Calculated properties

* fluorite-type RaF2: r²SCAN volume per atom 21.8 Å^3/atom [observed: volume = 21.65 Å³/atom (diffraction)]
* V6PdPt [Pm-3]: MACE-MPA-0 (machine-learned potential) volume per atom 13.8 Å^3/atom